First-principles data

[GW (G0W0 from r²SCAN)] monoclinic La2O2(SO4) (lanthanum oxysulfate) (C2/c, #15): quasiparticle weight at valence top = 0.77, quasiparticle weight at conduction bottom = 0.80
[rMS-RPBEl] 4Hb-tantalum(IV) sulfide, nanosheet, 3-layer-thick film: work function = 5.0 eV; vs experiment: TaS2 (P-3m1): work function 5.2 eV
[r²SCANh] monoclinic VAlCa2O6 (Cc, #9): net moment = 0.0 μB/atom
[HSE06+SOC] BaGaAsO (P63mc), electrons: highest power factor over relaxation time (300 K) = 8.1 ×10¹⁰ W/(m K² s), highest power factor over relaxation time (600 K) = 17 ×10¹⁰ W/(m K² s), highest power factor over relaxation time (900 K) = 24 ×10¹⁰ W/(m K² s)
[r²SCAN+rVV10] monoclinic HgCuTlBr4 (P21/m, #11): energy above hull = 37 meV/atom, cohesive energy = 2.46 eV/atom, density = 6.64 g/cm³, formation energy with spin-orbit coupling = -0.555 eV/atom
[r²SCAN with HSE06 band edges] T-YTaO4 (I41/a): p type limit above valence band = 1.40 eV, n type limit below conduction band = 1.08 eV
[DFT (r2SCAN)] triclinic Ta4Ti4Sc17C21(0 1 0) surface (P-1, #2): work function = 3.8 eV
[hybrid DFT (HSE06)] Zn2TiO4 (P4322), Ti on Zn's site, site 4a at 0 0.24 0 (remark: further charges may be stable): transition level above valence band (+2/+1) = 3.24 eV, transition level below conduction band (+2/+1) = 0.92 eV
[r²SCAN shifted to the HSE06 gap] Sr2RuSbO6 (P21/c): theoretical onset above band gap = 0.05 eV, onset of direct absorption at 10 per μm = 2.04 eV, direct absorption at 589 nm = 22 per μm, efficiency of an ideal solar cell 0.5 μm thick by direct absorption = 21.6 %
[hybrid DFT (HSE06)] trigonal NiZnSrF6(10-10) surface (P-31c, #163), top layer 4 F, then ZnNi, from the bulk band edges: surface ionization energy = 8.2 eV
[DFT (r2SCAN)] tetragonal Cu4Pt15Mn (P4/mmm, #123): net moment = 0.0 μB/atom
[r²SCAN+U] monoclinic SnNiTl2O6 (C2, #5): mean electron mass = 0.20 m_e
[DFT (r2SCAN)] tetragonal NaPuWO8S (I-4, #82): sizes of spin moments (with spin-orbit coupling, Pu) = 4.28 μB, net spin moment (with spin-orbit coupling) = 4.84 μB per formula unit
[DFT (r2SCAN)] tetragonal GaTlCr4 (P4/nmm, #129) (remark: doubtful: the cells may be in different spin or electronic states, so their differences needn't come from the stated change): density = 9.197 g/cm³, mean distance to the nearest neighbour = 2.578 Å, lattice constant a = 3.099 Å, lattice constant c = 18.13 Å, mean distance from the Tl site to its 14 nearest neighbours = 2.962 Å
[DFT (r2SCAN)] rhombohedral Al7Mg2Ba3 (R-3m, #166): permittivity at 633 nm (ε1) = -6.5, permittivity at 633 nm (ε2) = 25
[DFT (r2SCAN)] monoclinic Gd2Ti2O7 (gadolinium titanate) (C2/m, #12): energy of formation = -3.5 eV/atom; vs experiment: Gd2Ti2O7 (Fd-3m): formation enthalpy -3823 kJ/mol (high-temperature oxide melt solution calorimetry)
[DFT-PBEsol] rhombohedral InZnAsSe (R3m, #160): lowest optical phonon at the zone centre (negative if imaginary) = 44.79 cm⁻¹
[DFT (r2SCAN)] cubic yttrium(III) oxide, complex formed by a vacant O site and a F atom occupying an O lattice site: lowest energy found relative to the nearest pair (charge +3, 3.93 Å apart) = 0.05 eV, lowest energy found relative to the nearest pair (charge +3, 4.24 Å apart) = 0.32 eV, lowest energy found relative to the nearest pair (charge +3, 4.55 Å apart) = 0.31 eV, lowest energy found relative to the nearest pair (charge +3, 4.57 Å apart) = 0.41 eV, lowest energy found relative to the nearest pair (charge +3, 4.67 Å apart) = -0.08 eV, lowest energy found relative to the nearest pair (charge +3, 4.87 Å apart) = -0.16 eV
[DFT (r2SCAN)] rhombohedral Ga4InP5(11-20) surface (R3m, #160), 7.8-Å-thick slab (remark: doubtful: it includes the strain energy of another functional's geometry): surface energy = 0.8 J/m2
[r²SCAN+rVV10] monoclinic BiKGeS4 (P21/c, #14): vibrational free energy (50 K) = 33 meV/atom, vibrational free energy (100 K) = 28 meV/atom, vibrational free energy (200 K) = 6 meV/atom, vibrational free energy (298 K) = -25 meV/atom, vibrational free energy (600 K) = -165 meV/atom, vibrational free energy (1000 K) = -408 meV/atom
[r²SCAN+U] monoclinic TiMn9O20 (C2/m, #12): magnetisation = 0.95 T
[the study of a defect in HSE06 (in r²SCAN's lattice)] tetragonal lanthanum vanadate, Ru atom occupying a vanadium lattice site: defect's donor level by HSE06, below the conduction-band bottom = 2.04 eV, defect's acceptor level by HSE06, above the valence-band top = 3.56 eV, defect's deepest level by HSE06, from the nearer band edge = 2.04 eV
[DFT (r2SCAN)] hexagonal HfZr3Sb2As2 (P-6m2, #187): energy of formation = -1.1 eV/atom
[DFT (r2SCAN)] monoclinic RuO5P (C2/c, #15): volume = 12 Å³/atom